First-principles data

At the DFT-PBEsol level, Cu3AlIn2O6 (C2/m, #12) shows a directionally averaged linear coefficient of thermal expansion (CTE) at 300 K of 4.651 ppm/K, an average Grüneisen parameter at 300 K of 0.751, an isobaric heat capacity at 300 K of 234.6 J/(mol K) and a 298.15 K entropy of 262.2 J/(mol K).
In experiments on InTe (I4/mcm) at ambient pressure, the heat capacity is 50.68 J/(mol K) (298.15 K, adiabatic calorimetry) and the standard entropy is 25.26 cal/(mol K) (298 K). At the DFT-PBEsol level, rocksalt InTe (at 1.5 GPa) shows a directionally averaged linear coefficient of thermal expansion (CTE) at 300 K of 16.79 ppm/K, an average Grüneisen parameter at 300 K of 1.939, an isobaric heat capacity at 300 K of 51.18 J/(mol K) and a 298.15 K entropy of 97.20 J/(mol K).
In the lab, Ir0.75Rh0.25 (alloy, Fm-3m) shows a linear thermal expansion coefficient of 7.63 10⁻⁶/K (295 to 403 K, push-rod dilatometry). At the DFT-PBEsol level, Ir3Rh (Pm-3m, #221) shows a directionally averaged linear coefficient of thermal expansion (CTE) at 300 K of 6.419 ppm/K, an average Grüneisen parameter at 300 K of 2.434, an isobaric heat capacity at 300 K of 99.20 J/(mol K) and a 298.15 K entropy of 135.72 J/(mol K).
At the PET-OMAD-S (machine-learned potential) level, KMgSb (P4/nmm, #129) shows a directionally averaged linear coefficient of thermal expansion (CTE) at 300 K of 26.08 ppm/K, an average Grüneisen parameter at 300 K of 1.396, an isobaric heat capacity at 300 K of 74.25 J/(mol K) and a 298.15 K entropy of 119.49 J/(mol K).
At the DFT (LDA) level, BeZn3Se4 (P-43m) shows a directionally averaged linear coefficient of thermal expansion (CTE) at 300 K of 6.829 ppm/K, an average Grüneisen parameter at 300 K of 0.823, an isobaric heat capacity at 300 K of 182.40 J/(mol K) and a 298.15 K entropy of 254.56 J/(mol K).
Measurements on Na (Im-3m) at ambient pressure find a heat capacity of 28.3 J/(mol K) (298 K). Measurements on Na (bcc, Im-3m) at ambient pressure find a linear thermal expansion coefficient of 70.6 10⁻⁶/K, a Grüneisen parameter of 1.25 and a standard entropy of 51.3 J/(mol K) (298 K). At the PET-OMAD-S (machine-learned potential) level, Na (Im-3m, #229) (at 8 GPa) shows a directionally averaged linear coefficient of thermal expansion (CTE) at 300 K of 22.93 ppm/K, an average Grüneisen parameter at 300 K of 1.240, an isobaric heat capacity at 300 K of 24.49 J/(mol K) and a 298.15 K entropy of 37.25 J/(mol K).
As measured, K (Im-3m) has a linear thermal expansion coefficient of 84 10⁻⁶/K (mean, mostly over 0-100 C), a linear thermal expansion coefficient of 84 10⁻⁶/K (273 to 373 K, mean linear), a Grüneisen parameter of 1.34 (293 K, from expansion), a heat capacity of 29.6 J/(mol K) (298.15 K, evaluated compilation) and a standard entropy of 15.2 cal/(mol K) (298 K, heat capacity integration). As measured, K (bcc, Im-3m) has a linear thermal expansion coefficient of 83 10⁻⁶/K (293 K). At the DFT-PBEsol level, hcp K (P63/mmc) (remark: doubtful) shows a directionally averaged linear coefficient of thermal expansion (CTE) at 300 K of 60.62 ppm/K, a basal-plane linear expansion coefficient α⊥ at 300 K of 58.72 ppm/K, a c-axis coefficient of thermal expansion (CTE) at 300 K of 64.44 ppm/K, an average Grüneisen parameter at 300 K of 1.137, an isobaric heat capacity at 300 K of 26.91 J/(mol K) and a 298.15 K entropy of 61.42 J/(mol K).
According to DFT-PBEsol, HfNiGe (F-43m, #216) has a directionally averaged linear coefficient of thermal expansion (CTE) at 300 K of 7.661 ppm/K, an average Grüneisen parameter at 300 K of 1.528, an isobaric heat capacity at 300 K of 70.47 J/(mol K) and a 298.15 K entropy of 91.02 J/(mol K).
In experiments on CaO (Fm-3m), the linear thermal expansion coefficient is 13 10⁻⁶/K (ceramic, 298 to 673 K, 96.3% dense), the Grüneisen parameter is 1.27, the heat capacity is 42 J/(mol K) (single crystal, 298 K) and the standard entropy is 38.1 J/(mol K) (lime, 298.15 K). According to DFT-PBE, CaO has a directionally averaged linear coefficient of thermal expansion (CTE) at 300 K of 12.80 ppm/K, an average Grüneisen parameter at 300 K of 1.619, an isobaric heat capacity at 300 K of 43.42 J/(mol K) and a 298.15 K entropy of 41.82 J/(mol K).
According to PET-OMAD-S (machine-learned potential), chalcopyrite CuAlS2 (I-42d) has a directionally averaged linear coefficient of thermal expansion (CTE) at 300 K of 6.444 ppm/K, an average Grüneisen parameter at 300 K of 0.846, an isobaric heat capacity at 300 K of 87.16 J/(mol K) and a 298.15 K entropy of 108.60 J/(mol K).
At the PET-OMAD-S (machine-learned potential) level, NbIr3 (Pm-3m) shows a directionally averaged linear coefficient of thermal expansion (CTE) at 300 K of 6.015 ppm/K, an average Grüneisen parameter at 300 K of 2.034, an isobaric heat capacity at 300 K of 96.24 J/(mol K) and a 298.15 K entropy of 135.24 J/(mol K).
When PtS (P42/mmc) is measured, the heat capacity is 43.4 J/(mol K) (298.15 K) and the standard entropy is 55.1 J/(mol K) (298 K). According to PET-OMAD-S (machine-learned potential), tetragonal PtS has a directionally averaged linear coefficient of thermal expansion (CTE) at 300 K of 7.598 ppm/K, an average Grüneisen parameter at 300 K of 1.423, an isobaric heat capacity at 300 K of 44.06 J/(mol K) and a 298.15 K entropy of 59.70 J/(mol K).
At the DFT (LDA) level, cubic BSb shows a directionally averaged linear coefficient of thermal expansion (CTE) at 300 K of 4.431 ppm/K, an average Grüneisen parameter at 300 K of 0.840, an isobaric heat capacity at 300 K of 37.14 J/(mol K) and a 298.15 K entropy of 41.08 J/(mol K).
According to PET-OMAD-S (machine-learned potential), TaV2B6 (R-3m, #166) has a directionally averaged linear coefficient of thermal expansion (CTE) at 300 K of 5.171 ppm/K, an average Grüneisen parameter at 300 K of 1.267, an isobaric heat capacity at 300 K of 141.93 J/(mol K) and a 298.15 K entropy of 114.30 J/(mol K).
According to DFT-PBEsol, Sc2GaN3 (I4/mmm) has a directionally averaged linear coefficient of thermal expansion (CTE) at 300 K of 12.20 ppm/K, a basal-plane linear expansion coefficient α⊥ at 300 K of 15.13 ppm/K, a c-axis coefficient of thermal expansion (CTE) at 300 K of 6.340 ppm/K, an average Grüneisen parameter at 300 K of 2.544, an isobaric heat capacity at 300 K of 120.18 J/(mol K) and a 298.15 K entropy of 110.94 J/(mol K).
According to DFT-PBEsol, SrCd3O4 (Pm-3m, #221) has a directionally averaged linear coefficient of thermal expansion (CTE) at 300 K of 16.43 ppm/K, an average Grüneisen parameter at 300 K of 2.330, an isobaric heat capacity at 300 K of 185.68 J/(mol K) and a 298.15 K entropy of 238.16 J/(mol K).
At the DFT-PBEsol level, ordered ScAs0.25P0.75 (Pm-3m, #221) shows a directionally averaged linear coefficient of thermal expansion (CTE) at 300 K of 9.637 ppm/K, an average Grüneisen parameter at 300 K of 1.460, an isobaric heat capacity at 300 K of 45.14 J/(mol K) and a 298.15 K entropy of 49.06 J/(mol K).
As measured, ZnS (F-43m) has a linear thermal expansion coefficient of 6.36 10⁻⁶/K (zincblende, 300 K), a Grüneisen parameter of -0.14 (zincblende, low-temperature limit, from thermal expansion), a heat capacity of 46 J/(mol K) (298.15 K, evaluated table of thermochemical data) and a standard entropy of 57.7 J/(mol K) (cubic, 298 K). At the DFT-PBE level, zincblende ZnS (F-43m, #216) shows a directionally averaged linear coefficient of thermal expansion (CTE) at 300 K of 7.942 ppm/K, an average Grüneisen parameter at 300 K of 0.886, an isobaric heat capacity at 300 K of 45.68 J/(mol K) and a 298.15 K entropy of 60.38 J/(mol K).
As measured, MgS (Fm-3m) has a linear thermal expansion coefficient of 14.6 10⁻⁶/K (cubic), a heat capacity of 45.6 J/(mol K) (298 K) and a standard entropy of 50.3 J/(mol K) (cubic, 298 K). According to DFT (LDA), rock-salt MgS (Fm-3m) has a directionally averaged linear coefficient of thermal expansion (CTE) at 300 K of 14.21 ppm/K, an average Grüneisen parameter at 300 K of 1.629, an isobaric heat capacity at 300 K of 45.68 J/(mol K) and a 298.15 K entropy of 49.34 J/(mol K).
At the DFT-PBEsol level, SrAlSiH (P3m1) shows a directionally averaged linear coefficient of thermal expansion (CTE) at 300 K of 13.01 ppm/K, an average Grüneisen parameter at 300 K of 1.147, an isobaric heat capacity at 300 K of 73.92 J/(mol K) and a 298.15 K entropy of 88.52 J/(mol K).
In experiments on LaP (Fm-3m), the heat capacity is 44.36 J/(mol K) (single crystal, 300 K, relaxation calorimetry). According to PET-OMAD-S (machine-learned potential), rocksalt LaP has a directionally averaged linear coefficient of thermal expansion (CTE) at 300 K of 16.73 ppm/K, an average Grüneisen parameter at 300 K of 2.297, an isobaric heat capacity at 300 K of 49.58 J/(mol K) and a 298.15 K entropy of 77.02 J/(mol K).
At the DFT-PBEsol level, ordered ZnTe0.75Se0.25 (P-43m, #215) shows a directionally averaged linear coefficient of thermal expansion (CTE) at 300 K of 8.182 ppm/K, an average Grüneisen parameter at 300 K of 0.876, an isobaric heat capacity at 300 K of 48.22 J/(mol K), a 298.15 K entropy of 79.76 J/(mol K) and an extraordinary minus ordinary refractive index of 0.000.
As measured, GaP (F-43m) at ambient pressure has a heat capacity of 44.4 J/(mol K) (298 K). As measured, GaP (cubic, F-43m) at ambient pressure has a standard entropy of 51 J/(mol K). As measured, GaP (zincblende, F-43m) has a linear thermal expansion coefficient of 5.3 10⁻⁶/K (single crystal, 300 K, n-type, 1-8e16 cm-3). At the DFT-PBEsol level, zinc-blende GaP (F-43m) (at 2 GPa) shows a directionally averaged linear coefficient of thermal expansion (CTE) at 300 K of 4.119 ppm/K, an isobaric heat capacity at 300 K of 43.42 J/(mol K) and a 298.15 K entropy of 51.92 J/(mol K).
At the PET-OMAD-S (machine-learned potential) level, half-Heusler LiZnAs (F-43m) shows a directionally averaged linear coefficient of thermal expansion (CTE) at 300 K of 17.31 ppm/K, an average Grüneisen parameter at 300 K of 1.361, an isobaric heat capacity at 300 K of 69.45 J/(mol K) and a 298.15 K entropy of 90.12 J/(mol K).
At the DFT-PBE level, B2 IrAl (Pm-3m) (at 2.5 GPa) shows a directionally averaged linear coefficient of thermal expansion (CTE) at 300 K of 7.941 ppm/K, an average Grüneisen parameter at 300 K of 2.086, an isobaric heat capacity at 300 K of 45.74 J/(mol K) and a 298.15 K entropy of 55.78 J/(mol K).
When BaWO4 (I41/a) is measured, the linear thermal expansion coefficient is 10.95 10⁻⁶/K (single crystal, in the basal plane, 303.15 to 1423.15 K, dilatometry), the heat capacity is 133.8 J/(mol K) (298 K) and the standard entropy is 154.1 J/(mol K) (298 K). According to DFT-PBEsol, tetragonal BaWO4 has a directionally averaged linear coefficient of thermal expansion (CTE) at 300 K of 11.99 ppm/K, an average Grüneisen parameter at 300 K of 1.143, an isobaric heat capacity at 300 K of 118.20 J/(mol K) and a 298.15 K entropy of 156.06 J/(mol K).
In experiments on AlN (P63mc), the heat capacity is 30.6 J/(mol K) (ceramic) and the standard entropy is 20.2 J/(mol K) (single crystal, 298 K). In experiments on AlN (wurtzite, P63mc), the linear thermal expansion coefficient is 4.3 10⁻⁶/K (ceramic, 298 to 673 K). At the DFT-PBE level, AlN (F-43m, #216) shows a directionally averaged linear coefficient of thermal expansion (CTE) at 300 K of 3.331 ppm/K, an average Grüneisen parameter at 300 K of 0.808, an isobaric heat capacity at 300 K of 30.94 J/(mol K) and a 298.15 K entropy of 20.82 J/(mol K).
At the PET-OMAD-S (machine-learned potential) level, ordered Li2Te0.25S0.75 (Pm-3m, #221) shows a directionally averaged linear coefficient of thermal expansion (CTE) at 300 K of 29.53 ppm/K, an average Grüneisen parameter at 300 K of 1.473, an isobaric heat capacity at 300 K of 66.78 J/(mol K) and a 298.15 K entropy of 68.97 J/(mol K).
Experiment gives NaBr (Fm-3m) a linear thermal expansion coefficient of 43 10⁻⁶/K (NaCl type), a Grüneisen parameter of 1.56, a heat capacity of 12.29 cal/(mol K) (298 K) and a standard entropy of 83.7 J/(mol K) (B1, 298 K). According to DFT-PBEsol, rocksalt NaBr (Fm-3m, #225) has a directionally averaged linear coefficient of thermal expansion (CTE) at 300 K of 40.92 ppm/K, an average Grüneisen parameter at 300 K of 1.708, an isobaric heat capacity at 300 K of 51.64 J/(mol K) and a 298.15 K entropy of 86.32 J/(mol K).
At the DFT-PBEsol level, TiInN2 (P4/mmm) shows a directionally averaged linear coefficient of thermal expansion (CTE) at 300 K of 12.37 ppm/K, an average Grüneisen parameter at 300 K of 2.547, an isobaric heat capacity at 300 K of 85.48 J/(mol K) and a 298.15 K entropy of 89.52 J/(mol K).
At the DFT-PBEsol level, B2 ScAg shows a directionally averaged linear coefficient of thermal expansion (CTE) at 300 K of 13.42 ppm/K, an average Grüneisen parameter at 300 K of 1.750, an isobaric heat capacity at 300 K of 50.40 J/(mol K) and a 298.15 K entropy of 84.06 J/(mol K).
According to DFT-PBEsol, ordered SrTe0.75Se0.25 (Pm-3m, #221) has a directionally averaged linear coefficient of thermal expansion (CTE) at 300 K of 16.32 ppm/K, an average Grüneisen parameter at 300 K of 1.568, an isobaric heat capacity at 300 K of 49.98 J/(mol K) and a 298.15 K entropy of 90.36 J/(mol K).